Calculated properties

According to r2SCAN meta-GGA, BaPdSi₂ [Pmmn] has a plasma frequency of 3.95 eV, a rms Fermi velocity of 6.44 ×10⁵ m/s, a resistivity times mean free path of 21.7 ×10⁻¹⁶ Ω m², a lowest plasma frequency of 0.98 eV, a highest plasma frequency of 4.99 eV and a resistivity times mean free path along best axis of 13.6 ×10⁻¹⁶ Ω m².
At the r2SCAN meta-GGA level, CrCoSi2 [P21] shows a hydrostatic bulk modulus of 195 GPa.
At the r2SCAN meta-GGA level, CsSbBrF3 [P-1] shows an electron density of states mass of 1.4 m_e, an effective density of conduction states at 300 K of 4e+19 per cm³, a distance to the next conduction band of 0.59 eV, a hole mass of 6.4 m_e, a hole density of states mass of 10 m_e and an effective density of valence states at 300 K of 8.2e+20 per cm³.
At the r²SCAN+rVV10 level, Cs₈Au₃Br₄ [C2/m] shows a distance to the next valence band of its spin of 2.85 eV.
According to r²SCAN+rVV10, C₁₂H₈MnN₈ [P2₁] has an exfoliation energy of 13.7 meV/Å², an exfoliation energy of 13 meV/atom, a layer ionisation energy of 3.74 eV and a layer electron affinity of 1.88 eV.
According to DFT (PBEsol), Be3CdS4 [P-43m] has a Poisson's ratio (Hill average) of 0.294, a longitudinal speed of sound in a polycrystal of 6.470 km/s, a transverse speed of sound in a polycrystal of 3.496 km/s and an elastic Debye temperature of 455.4 K.
According to r2SCAN meta-GGA, the interface between CuNb and a-ZrO₂ (remark: a learned potential made the glass; this method failed a lab check: effective work function on HfO₂) has an effective work function of 4.024 eV.
At the r²SCAN+rVV10 level, CsK(OH)I [P21/m] shows an electron mass (at 4° from a) of 0.36 m_e and an electron mass (across that direction) of 0.40 m_e.
At the r²SCAN+rVV10 level, fluorite-type CuAl2 [Fm-3m] shows a bulk modulus of 110 GPa. In experiments on CuAl2 (I4/mcm), the bulk modulus is 117 GPa (powder, equation of state fit).
At the r2SCAN meta-GGA level, the europium(II) fluoride(100) surface [Fm3̄m] (terminated by half a plane of Eu over 2 F) shows a surface energy of 0.86 J/m2.
At the HSE06 hybrid DFT level, AgZnInTe₃ [Cm] shows a volume of 32.4 Å³/atom.
At the r2SCAN meta-GGA level, the Ti₆InSn(001) surface [Amm2] (terminated by Sn over Ti) shows a work function of 4.37 eV.